Calculated properties

Crystal	Space group	Case	experiment	Functional	Remark	Result
C14H16Cu2N8S4	#2	pressurized to 1.5 GPa	-	r²SCAN+D3(BJ)	-	largest atomic spin magnetic moment 0.509 μ_B
CdCl2-type cobaltous chloride	-	-	ordered moment 3.1 μB (rhombohedral, for Co, neutron diffraction)	DFT (LDA)	-	largest atomic spin magnetic moment 2.378 μ_B
V2Pt3Se5Te5	#8	2D sheet, 2 ML	-	HSE06+D3(BJ)	-	largest atomic spin magnetic moment 1.419 μ_B
PtMnSe4	P2/m	-	-	HSE12s	not the ground state	largest atomic spin magnetic moment 4.074 μ_B
CaRu2O6	#162	neutral oxygen vacancy, 27-site supercell	-	DFT (r2SCAN)	doubtful: differences from other cells or methods may come from unequal k-meshes, smearings or other settings	largest atomic spin magnetic moment 1.657 μ_B
manganese monotelluride	#36	uniaxial strain ∥ [100]: +2.4%	unstrained MnTe (P63/mmc): ordered moment 4.35 μB (single crystal, for Mn, single-crystal neutron diffraction at 90 K)	PBEsol+SOC	-	largest atomic spin magnetic moment 4.033 μ_B; largest orbital moment magnitude on any atom 0.036 μ_B
caesium hexafluoroosmate(V)	#148	uniaxial strain ∥ [1-100]: +1.5%	-	DFT-PBEsol	-	largest atomic spin magnetic moment 1.588 μ_B
Cs2MnF5	#123	(001) in-plane biaxial strain of +1.5%	-	DFT (r2SCAN)	not the ground state	largest atomic spin magnetic moment 3.305 μ_B
Y5Rh2O12	#12	pressurized to 8 GPa	-	DFT-PBEsol	doubtful: the smearing may have much effect on the result	largest atomic spin magnetic moment 0.558 μ_B
NdPd2Sn2	#139	-3% uniaxial deformation along [100], cell otherwise fixed	-	HSEsol	-	largest atomic spin magnetic moment 3.085 μ_B
BaHBr2	#10	neutral barium vacancy (16-fold site), 32-site supercell	-	DFT (LDA)	-	largest atomic spin magnetic moment 0.000 μ_B
Cu2CrInO4	#12	-	-	HSEsol	not the ground state	largest atomic spin magnetic moment 2.903 μ_B
LiNdSe2	#166	-	-	hybrid DFT (HSE06)	-	largest atomic spin magnetic moment 2.991 μ_B
CaCoF5	C2/m	-	-	CAM-B3LYP	-	largest atomic spin magnetic moment 3.311 μ_B
MnInGaTe4	#82	same cell size and shape as MgInGaTe4	-	M05-2X	-	largest atomic spin magnetic moment 4.532 μ_B
Gd3In5O12	#230	-	-	hybrid DFT (HSE06)	-	largest atomic spin magnetic moment 6.963 μ_B
CsYMnCl6	#163	-	-	hybrid DFT (HSE06)	-	largest atomic spin magnetic moment 4.585 μ_B; total energy with respect to the P312-ordered phase -0.053 meV atom⁻¹
Ba2CoZnO2S2	#156	same cell size and shape as Sr2CoZnO2S2	-	optB88-vdW	-	largest atomic spin magnetic moment 2.385 μ_B
Ni4SnSiO8	#216	pressurized to 4 GPa	-	hybrid DFT (HSE06)	-	largest atomic spin magnetic moment 1.728 μ_B
FeTeO3F	#14	-	-	DFT-PBEsol	not the ground state	largest atomic spin magnetic moment 3.874 μ_B
CrSnO2	#194	-	-	DFT (LDA)	-	largest atomic spin magnetic moment 3.042 μ_B
perovskite gadolinium nickelate(100) surface	#62	5.5 Å thick layer	-	DFT (r2SCAN)	-	largest atomic spin magnetic moment 6.909 μ_B
CsVCl3	P63/mmc	+1.5% biaxial strain in the (0001) plane, other dimensions held	unstrained CsVCl3 (CsNiCl3 type, P63/mmc): ordered moment 1.9 μB (single crystal, for V, extrapolated to 0 K)	N12	doubtful: the run may have ended in a false, metastable or unconverged electronic or spin state	largest atomic spin magnetic moment 1.949 μ_B; total energy per atom referenced to zero strain 0.456 meV atom⁻¹; half-trace of the in-plane stress tensor (compression negative) 0.399 GPa
Sr6AlFeO2	#225	uniaxial strain ∥ [111]: -1.5%	-	hybrid DFT (HSE06)	doubtful: the run may have ended in a false, metastable or unconverged electronic or spin state	largest atomic spin magnetic moment 3.438 μ_B
Li3CeBi2(10-10) surface	#164	12.1 Å thick layer	-	SCAN+rVV10	-	largest atomic spin magnetic moment 1.042 μ_B
NaFeF6	R-3	-	-	DFT-PBEsol	-	largest atomic spin magnetic moment 2.299 μ_B
tetragonal perovskite monostrontium ruthenate	#140	-	SrRuO3 (perovskite, Pnma): ordered moment 1.4 μB (for Ru, neutron diffraction)	hybrid DFT (HSE06)	-	largest atomic spin magnetic moment 1.436 μ_B
Y2CoWO6	#148	ferromagnetically ordered	-	DFT (r2SCAN)	-	largest atomic spin magnetic moment 2.014 μ_B
TiAlTa2O8	I-4	-	-	hybrid DFT (HSE06)	-	largest atomic spin magnetic moment 0.861 μ_B
Li6LaCeBi4	#12	-	-	HISS	-	largest atomic spin magnetic moment 1.008 μ_B
Pb2CoTeO6	#148	-	Pb2CoTeO6 (P21/c): ordered moment 2.43 μB (for Co, at 5 K, by neutron diffraction, on a powder)	hybrid DFT (HSE06)	-	largest atomic spin magnetic moment 2.748 μ_B
Ba3Ti2MnO9	#164	-	-	DFT (r2SCAN)	-	largest atomic spin magnetic moment 2.627 μ_B